## tetragonal FeRhIr2 in I-4m2
DFT-r2SCAN results
distance between the nearest iron and iridium atoms: 2.68 Å
distance between the nearest iron and rhodium atoms: 2.68 Å
distance between the nearest rhodium and iridium atoms: 2.68 Å

## tetragonal Mg2Pt5P2 in P4/mmm
DFT-HSE06 results
calculated band gap: 0.00 eV

## tetragonal ErB2C2 in P4/mbm, (001) surface plane
DFT-r2SCAN results
surface energy: 1.81 J/m²

## amorphous Hf-Te-O (cation ratio Hf:Te = 21:79)
r2SCAN with HSE06's shift results
remark: a learned potential made the glass
calculated optical gap E_opt from Tauc extrapolation: 3.724 eV
index of refraction (n) for 633 nm light: 2.133

## SbAsS3 in Pnma, holes
r2SCAN + SOC results
thermopower at 300 K for a doping level of 1e+18 cm⁻³: 610 μV K⁻¹
thermopower at 300 K for a doping level of 1e+19 cm⁻³: 413 μV K⁻¹
thermopower at 300 K for a doping level of 1e+20 cm⁻³: 226 μV K⁻¹
thermopower at 300 K for a doping level of 1e+21 cm⁻³: 76 μV K⁻¹

## rhombohedral ordered Hf0.75Ti0.25S2 in R-3m, isolated sheet, 1-layer
r2SCAN+D3(BJ) results
cleavage energy Ecl: 0.33 J/m²

## Ba9Ge3N2 in P-3m1
DFT-r2SCAN results
DOS(EF): 0.18 per eV per atom

## junction between InAlP (In content 75%) and InAlP (In content 37.5%) (substrate: GaAs(001))
HSE06 + SOC results
conduction-band edge of In0.375Al0.625P above that of In0.75Al0.25P: -0.126 eV
valence-band edge of In0.75Al0.25P above that of In0.375Al0.625P: 0.265 eV
calculated Eg(In0.75Al0.25P): 2.002 eV
calculated Eg(In0.375Al0.625P): 2.141 eV

## tetragonal GeP
DFT-r2SCAN results
mass density: 4.79 g/cc
energy above the convex hull of competing phases: 103 meV per atom
electronic density of states at the Fermi level N(EF): 0.20 per eV per atom
measured: density = 4.9 g/cm³ (tetragonal high-pressure phase (distorted NaCl), quenched, X-ray density)

## orthorhombic HfCrAl in Imma
DFT-r2SCAN results
enthalpy of formation: -0.27 eV/atom

## rhombohedral Zr3Ru4Al in R-3m
DFT-r2SCAN results
ρλ figure of merit along the worst transport axis: 17.4 ×10⁻¹⁶ Ω m²

## UAs2 in P4/nmm
optB86b-vdW results
remark: in its own antiferromagnetic order
net magnetization: 0.00 μ_B/atom

## monoclinic Na2LaTmTe4 in P2/m
r2SCAN+rVV10 shifted to the HSE06 gap results
index of refraction at 589 nm for light polarized perpendicular to the ab-plane: 2.75
refractive index along the b axis at 589 nm: 3.02
refractive index at 589 nm for light polarized along a: 3.05

## orthorhombic V3Rh3Pd2 in Immm
DFT-r2SCAN results
enthalpy of formation: -0.34 eV/atom

## rutile MgF2
DFT-r2SCAN results
volume: 10.8 Å³/atom
measured: volume = 10.88 Å³/atom (diffraction)

## monoclinic BaAu11Al in C2/m
DFT-r2SCAN results
Im ε_inter at ħω = 0.5 eV: 80
Im ε_inter at ħω = 0.75 eV: 61
Im ε_inter at ħω = 1 eV: 47
Im ε_inter at ħω = 1.25 eV: 37
Im ε_inter at ħω = 1.5 eV: 24
Im ε_inter at ħω = 2 eV: 14